Crystal & Symmetry & System & Functional & Cell volume per atom [Å3/atom] & experiment \\
\hline
vacancy-ordered double perovskite Cs2TeBr6 & - & - & PET-MAD-S 1.6+D3(BJ) (machine-learned potential) & 36 & volume 35.85 Å³/atom (diffraction) \\
SbAs & R-3m & - & r2SCAN+D4 & 26 & - \\
Al5P3BiSb & R3m & - & DFT-PBEsol & 24 & - \\
AgAlSnSe4 & I-4 & - & r2SCAN+rVV10 & 27 & - \\
Mn2CoAl3 & P4/mmm & ε_biax = -1.5% in the (001) plane & PET-OMat-S (machine-learned potential) & 13 & - \\
Pb4SeTe3 & P4/mmm & -1.5% biaxial strain in the (110) plane & r2SCAN+rVV10 & 32 & - \\
ZrSn2S5Se & P3m1 & ε_biax = +0.8% in the (0001) plane & PET-OMat-S+D3(BJ) (machine-learned potential) & 23 & - \\
ZrTaRu2 & P4/mmm & ε_[100] = +1.2%, uniaxial & SCAN+rVV10 & 16 & - \\
BiTaO4 & Cmc21 & - & DFT-r2SCAN & 14 & BiTaO4 (Pnna): volume 13.72 Å³/atom (diffraction) \\
FeZn2Al6 & P-62m & - & PET-OMat-S (machine-learned potential) & 15 & - \\
MgY3Al2 & P4/mmm & - & PET-OMat-S (machine-learned potential) & 25 & - \\
HfCoP & Pnma & - & DFT-r2SCAN & 13 & - \\
CuZnTe2 & I-42d & - & r2SCAN+rVV10 & 26 & - \\
CaAg2Bi2 & Cmcm & - & r2SCAN+rVV10 & 25 & - \\
Cs2GaVBr6 & Fm-3m & - & r2SCAN+U+rVV10 & 33 & - \\
SrRh6SbAs3 & P-6m2 & - & DFT-r2SCAN & 17 & - \\
Tl2PbHgBr6 & R3 & - & r2SCAN+rVV10 & 35 & - \\
ZrCu2Ga & Fm-3m & - & DFT (LDA) & 14 & - \\
Ti3Pt2NiGe3 & P3m1 & - & DFT-r2SCAN & 17 & - \\
CGe2Si5 & I-42m & - & DFT-PBEsol & 18 & - \\
ZrTi2Pt3Si3 & P3m1 & ε_biax = -2% in the (0001) plane & DFT-HSE06 & 17 & - \\
Rb4AgNp3O12 & Im-3m & - & r2SCAN+U & 16 & - \\
AmTaF7 & P21/m & - & DFT-r2SCAN & 13 & - \\
C16H8F4N2 & C2/c & - & r2SCAN+rVV10 & 10 & - \\